DFT results

BiAuS<sub>2</sub> (P1); r2SCAN+rVV10; S 3p-band center vs. VBM (occupied states) -2.69 eV
rhombohedral BiI3 (R-3); B3LYP (remark: it relaxed far from the starting structure); calculated smallest valence-to-conduction band separation at the same k-point 3.70 eV [expt.: smallest direct gap = 1.96 eV (single crystal, spectroscopic ellipsometry)]
K<sub>2</sub>HgSnSe<sub>4</sub> (I-42m), at 1 GPa; DFT-PBEsol (remark: without LO-TO splitting); highest-frequency Γ mode without LO–TO splitting 235 cm⁻¹
C<sub>15</sub>H<sub>16</sub>O<sub>4</sub> (P2<sub>1</sub>); DFT-HSE06; calculated smallest valence-to-conduction band separation at the same k-point 4.22 eV; calculated E<sub>gap</sub> with SO coupling 4.22 eV
Sc5Hf3As8 (R-3m); DFT-r2SCAN; E<sub>form</sub> -1.44 eV per atom
Ti<sub>2</sub>NbSe<sub>6</sub> (C2/m); r2SCAN+rVV10; mean Bader charge on titanium atoms 1.68 e; mean Bader charge on niobium atoms 1.68 e; mean Bader charge on selenium atoms -0.84 e
YSeF (P-6m2); DFT-r2SCAN; closest Y–F contact distance 2.29 Å; closest Y–Se contact distance 3.05 Å
Li2SrSiO4 (I-42m), temperature: 300, mass of: Sr, mass: 40.1; Boltzmann equation in r2SCAN, with Sr's mass set to 40.1; off-diagonal share of the phonon thermal conductivity at 300 K from r2SCAN Boltzmann transport with one atomic species assigned a different mass 5.23 %; four-phonon contribution to the total scattering rate of heat-carrying phonons at 300 K with one element's mass modified (BTE, r2SCAN) 6.2 %; phonon mean free path at 50% cumulative lattice thermal conductivity at 300 K (BTE, r2SCAN, one element's mass changed) 19.3 nm; lattice thermal conductivity along the a axis at 300 K from the Boltzmann transport equation in r2SCAN with the atomic mass of one element changed 7.33 W m-1 K-1; r2SCAN lattice thermal conductivity κ<sub>lat</sub> in the b direction at 300 K from the Boltzmann transport equation with one element's mass altered 7.33 W m-1 K-1; κ<sub>ph</sub> ∥ c (300 K, phonon BTE, DFT-r2SCAN, modified mass for one element) 5.40 W m-1 K-1